At the r2SCAN+rVV10 level, Zr2Pt2Te2SSe5 (Pm) shows a heat of formation of -0.93 eV/atom.

According to BEEF-vdW, tetragonal LiCdPSe4 (I-4, No. 82) has a heat of formation of -0.50 eV/atom.

According to optB86b-vdW, tetragonal WRu2Ni (P4/mmm, No. 123) has a heat of formation of -0.04 eV/atom.

At the DFT-r2SCAN level, cubic MgNbIrZn (F-43m, No. 216) shows a heat of formation of -0.40 eV/atom.

At the RPA@r2SCAN level, monoclinic Co3Si3Ge (Cm, No. 8) shows a heat of formation of -0.14 eV/atom.

In experiments on CaFeSi2O6 (C2/c), the formation enthalpy is -2840 kJ/mol (298.15 K, critical compilation of experimental data). According to DFT-HSE06, monoclinic CaFeSi2O6 (C2/c, No. 15) has a heat of formation of -2.76 eV/atom.

According to DFT-r2SCAN, trigonal LaAcCu2Ge2 (P-3m1, No. 164) has a heat of formation of -0.71 eV/atom.

According to DFT-PBEsol, FeNiTi2O6 (R3) has a heat of formation of -2.22 eV/atom.

According to PET-OMat-S (machine-learned potential), monoclinic LiBeN (P21/c, No. 14) has a heat of formation of -0.93 eV/atom.

According to DFT-r2SCAN, In3SeS3 (I-43m) has a heat of formation of -0.67 eV/atom.

According to MS-PBEl, ErV2 (P6/mmm) has a heat of formation of 0.40 eV/atom.

According to DFT-r2SCAN, orthorhombic Ni6ZnAl5 (Cmmm, No. 65) has a heat of formation of -0.60 eV/atom.

At the DFT-HSE06 level, tetragonal Ta4VW5 (P4/mmm, No. 123) shows a heat of formation of -0.08 eV/atom.

At the DFT-r2SCAN level, cubic ScMgPt2 (Fm-3m, No. 225) shows a heat of formation of -1.13 eV/atom.

At the DFT-HSE06 level, cubic Zr6ZnSn (Pm-3, No. 200) shows a heat of formation of -0.23 eV/atom.

At the DFT-r2SCAN level, orthorhombic La2PdPt2 (Immm, No. 71) shows a heat of formation of -1.10 eV/atom.